compound	space group	system	theory	remark	result	observed
MnZnGe	P4/nmm, tetragonal	-	DFT-r2SCAN	not the ground state	density of states within about 0.2 eV of the Fermi level 0.413 states/eV per atom; spin polarisation near the Fermi level -7.64 %; largest spin moment on one atom 3.381 μB	-
Zn2YLaAs2O2	P4mm, tetragonal	As monovacancy (VAs), Wyckoff site 1a, (x, y, z) = (0, 0, 0.46), atomic chemical potentials minimizing the defect formation energy	r²SCAN with HSE06 band edges	-	formation energy with Fermi level in mid gap 1.34 eV	-
monolayer PbI2 on TiN(100)	-	-	r²SCAN+rVV10 with HSE06 band edges	this method failed a lab check: a barrier's change between two contacts, against spectra	hole barrier 3.185 eV	-
Tl3ClBr2	P-3m1, trigonal	-	PBEsol+SOC	-	shear modulus (Hill average) 7.36 GPa; Young's modulus (Hill average) 19.87 GPa; elastic constant C11 32.23 GPa; elastic constant C12 14.40 GPa; elastic constant C13 20.04 GPa	-
GdBr2F	P63/mmc	-	r²SCAN+rVV10	-	hole mass (in the ab plane) 3.1 m_e; hole mass (along c) 0.49 m_e	-
AlCuTe2	I-42d, tetragonal	holes	r²SCAN + SOC	-	highest power factor over relaxation time (with a coefficient of at least 100 microvolt per K, 600 K) 21 ×10¹⁰ W/(m K² s)	-
NaPtPaSe3	Cmcm	-	DFT-r2SCAN	-	electron density of states mass 16 m_e; effective density of conduction states at 300 K 1.5e+21 per cm³; distance to the next conduction band 0.00 eV; hole mass 1.3 m_e; hole density of states mass 3.8 m_e; effective density of valence states at 300 K 1.9e+20 per cm³	-
In4CuCa5	P4/mmm, tetragonal	-	DFT-r2SCAN	-	permittivity at 633 nm (ε1) -7.9; permittivity at 633 nm (ε2) 10	-
Al4SiO8	C2/m	-	r²SCAN shifted to the HSE06 gap	-	refractive index at long wavelengths 1.67; electronic permittivity 2.78; refractive index at 589 nm 1.68; birefringence at long wavelengths 0.034; birefringence at 589 nm 0.034; Abbe number 85	Al4SiO8 (2:1 mullite, Pbam): refractive index = 1.66 (approximate average index)
C2H6N4S2	C2/c, monoclinic	-	r²SCAN+rVV10	-	volume 10.8 Å³/atom	volume = 11.44 Å³/atom (diffraction)
RuSrO3	Cmcm, orthorhombic	-	DFT-r2SCAN	-	energy of formation -2.02 eV/atom	-
SrSnO3(101) (Pnma) on Ge(100) (Fd-3m), coincidence cell 3	-	-	r²SCAN+rVV10	-	work of separation 1.45 J/m²; shortest distance across 1.84 Å; interface dipole -0.483 eV	-